DFT results

Compound, Space group, Case, Theory, Remark, Result, expt.
Nb6O16Sr, Amm2, -, HSE06, -, theoretical smallest direct gap 3.873 eV; hole conductivity effective mass (directional harmonic mean) 2.387 m₀, -
cadmium selenide, R-3m, on the lattice of CdTe, M06-SX, -, theoretical smallest direct gap 1.645 eV; hole conductivity effective mass (directional harmonic mean) 1.076 m₀, "unstrained CdSe (P63mc): band gap = 1.74 eV (300 K), hole mass = 0.6 m_e (density-of-states)"
ClI2Li3, Imm2, -, N12-SX, -, theoretical smallest direct gap 5.284 eV, -
BrC2CsN2Pd, I4/mmm, at 8 GPa, PBEsol, -, theoretical smallest direct gap 0.169 eV, -
La4N2S3, C2/c, +1.5% uniaxial strain along [010], HSE06, -, theoretical smallest direct gap 2.642 eV, -
NiO6SrTe, P312, -, r2SCAN, -, theoretical smallest direct gap 1.719 eV, -
tellurium dioxide, Aea2, -, HSE06+D3(BJ), doubtful, theoretical smallest direct gap 1.488 eV, "TeO2 (alpha-TeO2 (paratellurite), P41212): smallest direct gap = 3.79 eV (powder, diffuse reflectance spectroscopy)"
vacancy-ordered double perovskite rubidium hexabromostannate, -, -, DD-r²SCANH, -, theoretical smallest direct gap 3.877 eV, -
Bi2WO6, C2/m, -1.5% uniaxial strain along [010], HSE06, -, theoretical smallest direct gap 3.312 eV, -
LiAlO2, P3m1, -, LDA, -, theoretical smallest direct gap 5.760 eV, -
ullmannite-type BiIrS, -, -1.2% uniaxial strain along [001], PBEsol, -, theoretical smallest direct gap 1.031 eV, -
Sr4BaS5, I4/mmm, -, HSE06, -, theoretical smallest direct gap 3.340 eV, -